Simulation summary

| compound | space group | case | theory | result | experimental value |
|---|---|---|---|---|---|
| silver bismuth sulfide (AgBiS$_{2}$) | P4/nmm, #129 | - | r2SCAN | ΔE$_{f}$ -0.22 eV/atom | AgBiS2 (phase not stated): formation enthalpy = -118.6 kJ/mol, or -0.3073 eV/atom (298 K, EMF) |
| Ag$_{2}$SnSbSe$_{4}$ | R$\bar{3}$m, #166 | - | r2SCAN | bulk modulus B 65 GPa | - |
| MgCuAs | F-43m | - | r2SCAN | density ρ 5.35 g/cc; signed distance to the hull of all other phases (positive above) 52 meV atom⁻¹; E$_{coh}$ 3.22 eV/atom | - |
| lutetium gold selenide (LuAuSe$_{2}$) | Pnnm, #58 | - | PBE | density ρ 8.79 g/cc; signed distance to the hull of all other phases (positive above) 91 meV atom⁻¹; E$_{coh}$ 4.19 eV/atom | - |
| Mg2Ni2H | P4/mmm | - | r2SCAN | ΔE$_{f}$ -0.15 eV/atom | - |
| LuAuGe | P63mc | - | r2SCAN | atomic volume 19.9 Å3/atom | volume = 19.68 Å³/atom (diffraction) |
| silver osmium oxide (AgOs$_{3}$O$_{9}$) | P6/mmm, #191 | - | PBEsol | ΔE$_{f}$ -0.92 eV/atom | - |
| InAlPAs | Pmm2, #25 | - | PBEsol | m$_{e}$* 0.10 mₑ | - |
| Rb$_{2}$MnGeCl$_{6}$ | Amm2, #38 | - | r2SCAN+rVV10 | density ρ 3.17 g/cc; E$_{coh}$ 3.45 eV/atom | - |
| WMoF6 | P4/mmm | - | r2SCAN+U | density ρ 4.67 g/cc; signed distance to the hull of all other phases (positive above) 13 meV atom⁻¹ | - |
| platinum tin selenide (Pt$_{7}$Sn$_{3}$Se$_{12}$) | P3m1, #156 | - | HSE06 | atomic volume 24.6 Å3/atom | - |
| lutetium aluminum silicide (LuAlSi) | Cmcm, #63 | - | PBE | density ρ 6.85 g/cc; signed distance to the hull of all other phases (positive above) -4 meV atom⁻¹; E$_{coh}$ 4.64 eV/atom; density of states at the Fermi energy 0.29 per eV per atom | - |
| Sr-Pt-Tl-In compound Sr$_{2}$PtTl$_{4}$In$_{4}$ | P4/mmm, #123 | - | r2SCAN | net magnetic moment μ 0.00 Bohr magnetons per atom | - |
| Sr2Sb2O2S3 | C2/c | - | r2SCAN+rVV10 | net magnetic moment μ 0.00 Bohr magnetons per atom | - |
| lithium nickel oxide (LiNiO$_{2}$) | P$\bar{1}$, #2 | - | r2SCAN+U | ΔE$_{f}$ -1.50 eV/atom | LiNiO2 (R-3m): formation enthalpy = -593.2 kJ/mol (powder, 298 K, high-temperature oxide melt drop solution calorimetry) |
| bismuth iodide (BiI$_{3}$) | C2/m, #12 | - | perturbation theory for the dielectric response (r2SCAN) | optical dielectric constant entering the Fröhlich polaron model 6.55 | - |
| tantalum hafnium carbide (TaHfC$_{2}$) | P4/mmm, #123 | - | PBEsol | bulk modulus B 297 GPa | - |
| gamma TiAl | - | +1.5% (001) biaxial strain | revPBE | atomic volume 16.8 Å3/atom | - |
| C3N4 | P-6m2 | - | r2SCAN+rVV10 | atomic volume 9.5 Å3/atom | - |
| SbH$_{2}$SCl$_{3}$ | P2$_{1}$/m, #11 | - | r2SCAN+D4 | net magnetic moment μ 0.00 Bohr magnetons per atom | - |
| NpO$_{3}$F | Immm, #71 | - | HSE06 | calculated band gap 2.83 eV | - |
| ThRuTe | F-43m | - | r2SCAN | density ρ 10.26 g/cc; signed distance to the hull of all other phases (positive above) 95 meV atom⁻¹; E$_{coh}$ 5.68 eV/atom | - |
| Ag-Cu-Al compound AgCuAl$_{3}$ | P3m1, #156 | - | PBEsol | density ρ 5.242 g/cc; average nearest-neighbor distance 2.503 Å; a 4.217 Å; c 5.190 Å; mean distance d$_{avg}$ of the 11 nearest atoms from the Ag site 2.730 Å | - |
| BaNbO$_{2}$N | Pmc2$_{1}$, #26 | - | PBEsol | calculated band gap 1.36 eV | BaNbO2N (Pm-3m): band gap = 2.0 eV (powder, diffuse reflectance) |